First-principles data

[r2SCAN+rVV10] MnHf3Se8 [R-3m, #166]: G-modulus = 16.8 GPa, Young's modulus E = 43.2 GPa, Poisson coefficient = 0.28, density = 6.81 g/cm^3, K = 27.1 GPa, AU = 6.3
[r2SCAN meta-GGA] potassium metathioborate [R-3c, #167]: G-modulus = 6 GPa, Young's modulus E = 17 GPa
[r2SCAN meta-GGA] Ag2MgF5 [Pbcn, #60]: G-modulus = 11.0 GPa, Young's modulus E = 30.0 GPa, Poisson coefficient = 0.37, density = 4.89 g/cm^3, K = 32.1 GPa, AU = 3.2
[r2SCAN meta-GGA] ScZr2FeCu2Al3 [Amm2, #38]: G-modulus = 57.1 GPa, Young's modulus E = 147 GPa, Poisson coefficient = 0.29, density = 5.48 g/cm^3, K = 117 GPa, AU = 0.52
[r2SCAN+rVV10] ZnIn2SnAs4 [I-42m, #121]: G-modulus = 32 GPa, Young's modulus E = 81 GPa
[r2SCAN meta-GGA] MgCr4Pd5Pt2 [P4/mmm]: G-modulus = 76 GPa, Young's modulus E = 196 GPa
[r2SCAN meta-GGA] pyrochlore ytterbium stannate: G-modulus = 103 GPa, Young's modulus E = 261 GPa, Poisson coefficient = 0.27, density = 8.41 g/cm^3, K = 186 GPa, AU = 0.05; vs lab value: bulk modulus = 192.2 GPa (powder, ultrasonic resonance)
[r2SCAN+rVV10] InAlS3 [Cmc21]: G-modulus = 21.7 GPa, Young's modulus E = 56.3 GPa, Poisson coefficient = 0.30, density = 3.78 g/cm^3, K = 38.0 GPa, AU = 4.0
[r2SCAN+rVV10] ScBi2 [I4/mmm]: G-modulus = 26.6 GPa, Young's modulus E = 64.4 GPa, Poisson coefficient = 0.21, density = 9.24 g/cm^3, K = 32.1 GPa, AU = 0.87
[r2SCAN meta-GGA] TaMnCo4 [F-43m, #216]: G-modulus = 82.5 GPa, Young's modulus E = 217 GPa, Poisson coefficient = 0.32, density = 10.6 g/cm^3, K = 199 GPa, AU = 0.82
[r2SCAN+rVV10] Ga4SnSb2Se [I-42m, #121]: G-modulus = 31 GPa, Young's modulus E = 79 GPa
[r2SCAN+rVV10] K4Sr28Pb11Bi28 [P23]: G-modulus = 10 GPa, Young's modulus E = 26 GPa